Simulation summary

orthorhombic BaGeO3(001) on tetragonal Sr4P2O(101) by r²SCAN+rVV10 with HSE06 band edges → valence band offset E_v(BaGeO3) − E_v(Sr4P2O) -4.24 eV, conduction band offset E_c(BaGeO3) − E_c(Sr4P2O) -0.640 eV
La2Au7Al12 (P-3, no. 147) by DFT (r2SCAN) → CIELAB lightness 82, CIELAB a* -1, CIE 1976 b* coordinate 2, metric chroma C*_ab 2
PbTi(PO4)2 (C2/c, no. 15) by DFT (r2SCAN) → number of electrons in occupied 3p states per P atom 1.0, VBM-referenced center of mass of the occupied P 3p partial DOS -5.08 eV, number of electrons in occupied 2p states per O atom 5.0, VBM-referenced center of mass of the occupied O 2p partial DOS -2.83 eV
ordered Mg0.25Cd0.25Hg0.5Se (Pmm2, no. 25) by DFT (LDA) (remark: doubtful: it includes the strain energy of another functional's geometry) → ΔE_f -0.53 eV atom⁻¹
(10-11)-oriented SnNb(PO4)3 surface (R3c, no. 161), terminated by SnO over 2 O and, on the other side, terminated by O over O, P, O, O and NbO by DFT (r2SCAN) → average surface energy 1.54 J m-2, isotropic part of the mean tensile surface stress 0.1 N/m
Bi2Te3 (R-3c) by DFT (r2SCAN) (remark: doubtful) → average electronic part of the relative permittivity 21.90, mean long-wavelength refractive index 4.680; vs measured: Bi2Te3 (R-3m): electronic permittivity = 85 (single crystal, in the basal plane, infrared optics), refractive index = 9.2 (single crystal, at 11000 nm, 118 K, infrared)
Ba6PSe4 (Cmcm, no. 63) by r²SCAN+rVV10 → main component V_zz of the EFG tensor at P -3.32 ×10²¹ V/m², phosphorus electric field gradient (EFG) asymmetry parameter 0.96
C8H10CdCl2N4 (Pc, no. 7) by r²SCAN+rVV10 → average electron effective mass 4.20 m_e